Simulation summary

Task: estimate the PBEsol result for zirconium monocarbide in No. 186 (P63mc (form 1) before relaxation).
Answer: calculated E_g^dir 0.665 eV

Task: estimate the revPBE result for cubic strontium fluoride (at a pressure of 6 GPa).
Answer: calculated E_g^dir 7.848 eV

Task: estimate the HSE06@PBE result for boron nitride in No. 216 (biaxial ε_∥ = +3%, (001) plane).
Answer: calculated E_g^dir 9.919 eV
Experimentally, BN (hexagonal (h-BN), P63/mmc) has a smallest direct gap of 6.45 eV (film, doped, 300 K, photocurrent excitation spectroscopy).

Task: estimate the GW (G0W0 from PBE) result for zinc-blende aluminium phosphide in No. 216 (-0.75% uniaxial strain parallel to [001]).
Answer: calculated E_g^dir 4.314 eV
In the lab, unstrained AlP (F-43m) shows a smallest direct gap of 3.62 eV.

Task: estimate the HSE06@PBE result for ZnHgS2 in No. 160 (same cell size and shape as CdZnS2).
Answer: calculated E_g^dir 1.461 eV

Q: What does PBE give for HfGe2Si3N8 in No. 6 (biaxial ε_∥ = +1.6%, (100) plane)?
A: The calculated E_g^dir is 2.760 eV.

Task: estimate the LAK result for SiGe in Pmma (-1.5% biaxial strain in the (001) plane, other dimensions held).
Answer: calculated E_g^dir 1.147 eV

Task: estimate the HSE06 result for Al2PAs in No. 156 (biaxial ε_∥ = +1.2%, (0001) plane).
Answer: calculated E_g^dir 2.517 eV

Task: estimate the HSE06@PBE result for AlGa2As3 in No. 44 (-0.8% uniaxial strain parallel to [010]).
Answer: calculated E_g^dir 1.366 eV

Q: What does PBEsol give for magnesium orthosilicate in No. 227 (biaxial ε_∥ = -2%, (001) plane)?
A: The calculated E_g^dir is 5.084 eV.
In experiments on unstrained Mg2SiO4 (forsterite, Pnma), the band gap is 7.8 eV.

Task: estimate the optB88-vdW result for a sheet of InGaO2.
Answer: calculated E_g^dir 1.374 eV

Task: estimate the revPBE result for BiLuLi2S4 in No. 12.
Answer: calculated E_g^dir 2.494 eV

Q: What does PBE give for a two-dimensional crystal of Mo3S5Te (in-plane strain: +2%, biaxial)?
A: The calculated E_g^dir is 1.138 eV.

Task: estimate the HSE06@PBE result for AlYN2 in No. 156 (+2% (0001) biaxial strain, out-of-plane dimension fixed).
Answer: calculated E_g^dir 3.233 eV

Task: estimate the r2SCAN result for zinc-blende aluminum arsenide in No. 216 (at a pressure of 8 GPa).
Answer: calculated E_g^dir 3.403 eV
Measurements on AlAs (zincblende, F-43m) at ambient pressure find a smallest direct gap of 3.02 eV (300 K, earlier measurement quoted from literature).

Task: estimate the HSE06 result for a two-dimensional crystal of Cd2AsBr.
Answer: calculated E_g^dir 0.632 eV

Q: What does HSE06 give for rock-salt lead(II) selenide in No. 225?
A: The calculated E_g^dir is 0.702 eV.
Experiment gives it a smallest direct gap of 0.29 eV (rocksalt, 300 K, direct).

Task: estimate the PBE result for Ti2ScKO6 in No. 38.
Answer: calculated E_g^dir 3.115 eV

Q: What does B3LYP give for hexagonal diamond Si in P63/mmc (+3% biaxial strain in the (10-10) plane)?
A: The calculated E_g^dir is 2.155 eV.
Measurements on unstrained Si (phase not stated) find a smallest direct gap of 3.4 eV (4.2 K, at Γ point).

Q: What does GLLB-SC give for cadmium carbonate in No. 167 (same cell size and shape as ZnCO3)?
A: The calculated E_g^dir is 6.839 eV.

Q: What does PBE give for a (111) film of Ag2O (about 11 Å thick, with S for the outermost O)?
A: The calculated E_g^dir is 0.653 eV.

Q: What does LDA give for InScN2 in No. 156?
A: The calculated E_g^dir is 1.658 eV.

Task: estimate the HSE06 result for TiSO5 in No. 62 (+1.5% [100]/[001] shear strain).
Answer: calculated E_g^dir 3.627 eV

Q: What does PBEsol give for MgO in Fm-3m (+2.25% shear strain between [001] and [110])?
A: The calculated E_g^dir is 4.545 eV.
Measurements on unstrained MgO (Fm-3m) find a band gap of 7.6 eV.